Calculated properties

- Ni$_2$Ta [Cmmm, orthorhombic], lattice parameters set to TaRh$_2$ values: r²SCAN lowest optical phonon at the zone centre (negative if imaginary) -57.78 cm⁻¹
- wurtzite AlN [P6$_3$mc, hexagonal], Mg$_{\mathrm{Al}}$–Ga$_{\mathrm{Al}}$ center: r²SCAN transition level above valence band (0/-1) 0.34 eV
- NaAcPdO3 [Immm]: r²SCAN energy above hull 34 meV/atom, cohesive energy 4.99 eV/atom, density 7.98 g/cm³, formation energy with spin-orbit coupling -2.116 eV/atom
- Ta$_4$CoTe$_4$ [Pbam, orthorhombic]: r2SCAN+rVV10 mean Bader basin volume (Co) 13.1 Å³, mean Bader basin volume (Ta) 15.4 Å³, mean Bader basin volume (Te) 39.4 Å³
- ZnAuYCa [P4mm, tetragonal]: r²SCAN permittivity at 633 nm (ε1) -6.1, permittivity at 633 nm (ε2) 7.9
- MgCaSi [Pnma, orthorhombic], Mg$_{\mathrm{Ca}}$, under the most favorable growth conditions for the defect: r2SCAN with HSE06 band edges formation energy with Fermi level at valence band top (charge 0) 0.33 eV
- Rh$_7$Tb$_4$As$_6$(100) surface [Im$\bar{3}$m, cubic]: r²SCAN surface energy 1.5 J/m2
- chalcopyrite ZnGeP2 [I-42d], electrons: PBEsol on HSE06 bands+SOC (remark: The power factor isn't converged with the carriers' mesh of wavevectors) drift mobility at 300 K 430 cm²/(V s), weighted mobility at 300 K 430 cm²/(V s), diffusion coefficient at 300 K 11 cm²/s, momentum relaxation time at 300 K 94 fs, conductivity mass at 300 K 0.39 m_e
- MgCdZnTe2Se [C2]: OFR2 mean electron effective mass 0.13 m_e
- non-crystalline Ge$_{0.2}$As$_{0.3}$Se$_{0.5}$, holes trapped by the film itself: HSE (remark: this method missed its lab check; a learned potential made the glass; often inside a band) standard deviation over sites of the vertical level above valence band (charge +1 to +2) 0.16 eV
- Ti$_3$C$_2$O [C2/m, monoclinic]: r²SCAN volume 10 Å³/atom
- RuTiBiO$_6$ [P312, trigonal]: HSE theoretical least direct gap 1.43 eV
- CaMn2Sb2 [P21/m]: PET-OMat-S (machine-learned potential) (remark: doubtful: it relaxed to a cell whose proportions differ from the given one's by over 8%) lowest optical phonon at the zone centre (negative if imaginary) 58.59 cm⁻¹
- In$_4$TlI$_5$ [R$\bar{3}$m, rhombohedral]: r2SCAN+rVV10 shifted to the HSE06 gap refractive index at long wavelengths 2.65, electronic permittivity 7.04, refractive index at 589 nm 3.07, birefringence at long wavelengths 0.003, birefringence at 589 nm 0.011, onset of direct absorption at 1 per μm 1.74 eV
- Ag$_8$GeS$_6$ [Pmn2$_1$, orthorhombic]: r²SCAN theoretical least direct gap 0.62 eV; vs expt.: Ag8GeS6 (Pna21): band gap 1.39 eV (single crystal, photocurrent quantum yield spectra)
- ScBiO$_3$ [C2/c, monoclinic]: r²SCAN net magnetic moment 0.0 μB/atom
- PbF2 [Fm-3m]: r²SCAN (remark: without LO-TO splitting) highest zone-center phonon frequency 250 cm-1; vs expt.: highest zone-centre phonon 257 cm⁻¹ (300 K, Raman scattering)
- Ta$_3$UO$_{10}$ [Fddd, orthorhombic]: r2SCAN+U electron density of states mass 18 m_e, effective density of conduction states at 300 K 1.9e+21 per cm³, distance to the next conduction band of its spin 0.00 eV, distance to the conduction bottom of the other spin 0.30 eV, hole density of states mass 16 m_e, effective density of valence states at 300 K 1.7e+21 per cm³
- rhombohedral YOF, Ru$_{\mathrm{i}}$: r2SCAN with HSE06 band edges transition level above valence band (+4/+3) 0.32 eV, transition level below conduction band (+4/+3) 6.33 eV, transition level above valence band (+3/+2) 2.02 eV, transition level below conduction band (+3/+2) 4.62 eV, transition level above valence band (+2/+1) 3.95 eV, transition level below conduction band (+2/+1) 2.69 eV
- Rh$_2$Zr$_3$Sc$_2$ [C2/m, monoclinic]: r²SCAN unscreened plasma energy of free electrons 2.73 eV, least unscreened plasma energy over polarisations 2.23 eV, lowest plasmon 13.30 eV, plasmonic quality −ε1/ε2 at 633 nm 0.06, sunlight absorbed by an opaque piece 41 %, daylight through a 10 nm film 23 %
- 24R-SiC: r²SCAN electron Frohlich coupling 0.454, electron polaron binding 55 meV, electron polaron mass 0.58 m_e, mean longitudinal polar phonon 121 meV
- MoW$_2$Se$_6$ [P$\bar{6}$m2, hexagonal], V$_{\mathrm{Mo}}$: r2SCAN+rVV10 with HSE06 band edges zero phonon line (hole capture at charge -2) 0.88 eV, relaxation energy (hole capture at charge -2) 0.09 eV, mean phonon energy (hole capture at charge -2) 22 meV, lower bound on the Huang Rhys factor (hole capture at charge -2) 4.0, classical barrier to nonradiative capture (hole capture at charge -2) 1.84 eV, emission peak if radiative (hole capture at charge -2) 0.79 eV
- Ti$_2$Lu$_2$O$_7$ [C2/m, monoclinic], T = 600 K: r²SCAN lattice thermal conductivity (a) 3.2 W/(m K), lattice thermal conductivity (b) 2.8 W/(m K), lattice thermal conductivity (c) 2.9 W/(m K)
- AgLaSrTeS$_2$ [Cmcm, orthorhombic]: r2SCAN+rVV10 shifted to the HSE06 gap refractive index at long wavelengths 2.48, electronic permittivity 6.16, refractive index at 589 nm 2.69, birefringence at long wavelengths 0.042, birefringence at 589 nm 0.061, onset of direct absorption at 1 per μm 2.86 eV